crystal & space group & system & theory & calculated band gap [eV] & experimental value \\
\hline
Fe2 O5 Te1 & P2$_1$/c & - & HSE06 & 3.41 & - \\
Sc2VAsO8 & I-4 & +2% uniaxial strain along [001], other dimensions held & LDA & 2.61 & - \\
Al2 Bi1 Sb1 & I$\bar{4}$2d & - & r2SCANh & 1.40 & - \\
Co1 Ni2 P1 & I$\bar{4}$ & - & PBEsol & 0.00 & - \\
CdCo3Ge2 & P6/mmm & - & HSE03 & 0.00 & - \\
stibiotantalite (TaSbO$_4$) & - & without spin polarization & HSE06 & 4.18 & TaSbO4 (Pna21): band gap = 3.7 eV (powder, diffuse reflectance) \\
Cl6 K2 Li1 Rh1 & P$\bar{3}$m1 & - & HSE06 & 3.30 & - \\
Ce2VO2Se2 & C2/m & - & HSE06 & 1.97 & - \\
Ba1 Bi2 O6 & P$\bar{3}$1m & - & HSE06 & 2.81 & band gap = 2.6 eV (powder, 295 K, diffuse reflectance) \\
HfZr2Pt4Bi4 & I-42m & +2.25% shear strain between [100] and [001] & HSE06 & 0.62 & - \\
Bi1 Ca4 I5 & C2/m & - & HSE06 & 2.10 & - \\
Ag3 In2 Y1 & C2/m & - & r2SCAN & 0.00 & - \\